DFT results

Q: What does r²SCAN give for CaGeS2 (space group Pmc21)?
A: The electron Fröhlich parameter αe is 0.850, the e⁻ polaron binding energy is 26 meV, the electron polaron effective mass is 0.35 m_0, the hole Fröhlich coupling constant is 1.30, the E_bind of the hole polaron is 40 meV and the hole polaron effective mass is 0.85 m_0.

Task: estimate the r²SCAN result for CaRu2GaC (space group Cmcm).
Answer: mean Ca Bader volume 12.7 Å³, mean Ru Bader volume 18.8 Å³, mean Ga Bader volume 15.1 Å³ and mean C Bader volume 13.6 Å³

Task: estimate the r²SCAN result for Rh3Zn2In (space group P4/mmm).
Answer: C11 264 GPa, C12 147 GPa, C13 148 GPa, C33 276 GPa, C44 103 GPa and C66 107 GPa

Q: What does r²SCAN give for Sc2GaGe2 (space group Immm)?
A: The N_3d(EF) of Sc in states/(eV·Sc atom) is 0.72, the N_4s(EF) of Ga in states/(eV·Ga atom) is 0.052, the N_4p(EF) of Ga in states/(eV·Ga atom) is 0.19, the N_4s(EF) of Ge in states/(eV·Ge atom) is 0.021 and the N_4p(EF) of Ge in states/(eV·Ge atom) is 0.19.

Q: What does optB86b-vdW give for PrN (space group R3m) (remark: 4f moments left out)?
A: The net magnetization is 0.00 μB per atom.

Task: estimate the r2SCAN+D3(BJ) result for Hf2ZrSe4Te2 (space group Cm) (remark: doubtful: the gap is so narrow that the bands may be crossed or inverted).
Answer: theoretical VBM–CBM gap 0.11 eV

Q: What does PBEsol give for a (10-10) slab of Cs2ThI6 (space group P-3m1) (21.7 Å slab)?
A: The surface energy per unit area is 0.07 J/m^2.

Q: What does PBEsol give for RuGa2 (space group Fddd) (biaxially strained by -2% in the (100) plane)?
A: The frequency of the lowest Γ-point optical mode (negative values denote imaginary frequencies) is 67.64 cm⁻¹, the κl,avg (300 K) is 9.817 W/m·K and the κl,avg (300 K, no isotope scattering) is 10.10 W/m·K.
In the lab, unstrained RuGa2 (Fddd) shows a thermal conductivity of 7 W/(m K) (polycrystal, 95% dense, 295 K, laser flash).

Task: estimate the r2SCAN+U result for BaCoTaO5 (space group C2/c).
Answer: CBM effective mass 20.00 m_0

Task: estimate the r²SCAN result for K2MgWO2(PO4)2 (space group P41212).
Answer: number of electrons in occupied 2p states per O atom 5.0 and normalized first moment of the occupied O 2p projected density of states about the VBM -2.48 eV

Q: What does vdW-DF3-opt2 give for a (110) slab of BaCaZn (space group I4mm) (13.6 Å slab) (remark: doubtful: it includes the strain energy of another functional's geometry)?
A: The surface energy per unit area is 0.52 J/m^2.

Q: What does r²SCAN give for ScB4 (space group P4/mbm)?
A: The rms thermal displacement of Sc atoms parallel to c at 298 K is 0.095 Å, the rms thermal displacement of Sc atoms normal to the c axis at 298 K is 0.080 Å, the rms thermal displacement of B atoms parallel to c at 298 K is 0.072 Å and the rms thermal displacement of B atoms normal to the c axis at 298 K is 0.063 Å.

Q: What does r2SCAN and r2SCAN+rVV10 give for SrAu2GeSe4 (space group I222)?
A: The highest polar longitudinal optical phonon frequency is 279 cm⁻¹.

Q: What does LDA give for SrPd5 (space group P6/mmm)?
A: The net magnetization is 0.00 μB per atom.

Q: What does r²SCAN give for Mg4V2O9 (space group P-3c1)?
A: The specific heat cv at 298 K is 0.790 J/(g K).

Q: What does PET-OMat-S (machine-learned potential) give for SrFe2Sb2 (space group P-3m1) (in the unit cell of SrMn2Sb2) (remark: doubtful: it relaxed to a cell whose proportions differ from the given one's by over 8%)?
A: The frequency of the lowest Γ-point optical mode (negative values denote imaginary frequencies) is 38.31 cm⁻¹.